With r²SCAN, we obtain for SnHg2GeP4 (#82) an atomic volume of 23.9 Å3/atom.
Calculations on Zn6Ta2Sc (#191) with r²SCAN yield an atomic volume of 15.5 Å3/atom.
With r²SCAN, we obtain for CoCaGe3 (#107) an atomic volume of 17.8 Å3/atom.
With BEEF-vdW, we obtain for WCo2Ni (P4/mmm) (+2.4% uniaxial strain along [001]) an atomic volume of 11.9 Å3/atom.
With r²SCAN, we obtain for ZnNi4Y2P3 (#115) an atomic volume of 14.3 Å3/atom.
Calculations on PF5 (pentafluorophosphorane) (#194) (external pressure of 1.5 GPa) with rVV10 (remark: doubtful: two programs disagree under rVV10) yield an atomic volume of 12.1 Å3/atom.
Calculations on Ti2Hf5N3 (#166) with N12 yield an atomic volume of 14.8 Å3/atom.
Calculations on In5GaS8 (I-4) (at 2 GPa) with PET-OMAD-S (machine-learned potential) yield an atomic volume of 22.2 Å3/atom.
With r²SCAN, we obtain for PdCaBaO3 (#12) an atomic volume of 15.2 Å3/atom.
Calculations on Pd4Li5As (#83) with r²SCAN yield an atomic volume of 13.8 Å3/atom.
With GGA-PBEsol, we obtain for AlBaO3 (#221) an atomic volume of 11.9 Å3/atom.
With optB86b-vdW, we obtain for Zn2Pd4Rh4CsAs4 (#123) an atomic volume of 18.1 Å3/atom.
With r²SCAN, we obtain for Pu3CrLi3S8 (#166) an atomic volume of 21.4 Å3/atom.
With PET-OMat-S (machine-learned potential), we obtain for ReCuPb2O6 (#225) an atomic volume of 13.2 Å3/atom.
With optB86b-vdW, we obtain for WRh3 (P63/mmc) an atomic volume of 14.1 Å3/atom. Experimentally, WRh3 (P63/mmc) has a volume of 14.00 Å³/atom (diffraction).
Calculations on LiBiS2 (R-3m) with r2SCAN+D4 yield an atomic volume of 21.1 Å3/atom.
Calculations on Ni3TiP4O16 (#6) with r2SCAN+U yield an atomic volume of 11.0 Å3/atom.
With r²SCAN, we obtain for A15 Nb3Sn (Pm-3n) an atomic volume of 18.7 Å3/atom. In the lab, Nb3Sn (Pm-3n) shows a volume of 18.33 Å³/atom (diffraction).
Calculations on Ca3Pd2Ag3 (P-62m) with r²SCAN yield an atomic volume of 22.3 Å3/atom.
With PET-OMat-S (machine-learned potential), we obtain for NiMg (#123) (remark: doubtful: it relaxed to a cell whose proportions differ from the given one's by over 8%) an atomic volume of 14.0 Å3/atom.
With GGA-PBEsol, we obtain for Pb2H3Br (#164) an atomic volume of 17.1 Å3/atom.
With PBEsol+U, we obtain for Cu2O (red copper oxide) (#224) ((110) in-plane biaxial strain of +2%) an atomic volume of 12.4 Å3/atom. When unstrained Cu2O (Pn-3m) is measured, the volume is 12.97 Å³/atom (diffraction).
Calculations on TiIn2CdO6 (#146) with r²SCAN yield an atomic volume of 12.3 Å3/atom.
Calculations on CaGe2Si2 (P63/mmc) with LDA yield an atomic volume of 19.4 Å3/atom.
With GGA-PBEsol, we obtain for MgCu2I4 (#65) an atomic volume of 26.5 Å3/atom.
Calculations on RhPt2Ga2 (P-3m1) with r²SCAN yield an atomic volume of 15.4 Å3/atom.
With r²SCAN, we obtain for BiTlLi2 (#225) an atomic volume of 22.9 Å3/atom.
With r²SCAN, we obtain for LiBaH3 (Pm-3m) an atomic volume of 12.8 Å3/atom.
Calculations on Zr3CeO8 (#121) with r²SCAN yield an atomic volume of 11.9 Å3/atom.
With r²SCAN, we obtain for NiZrSi (#74) an atomic volume of 14.3 Å3/atom.
Calculations on ThSe2 (P4/nmm) with r²SCAN yield an atomic volume of 26.4 Å3/atom. In the lab, ThSe2 (Pnma) shows a volume of 25.41 Å³/atom (diffraction).
Calculations on Zn5AgPd2 (#139) with r²SCAN yield an atomic volume of 14.4 Å3/atom.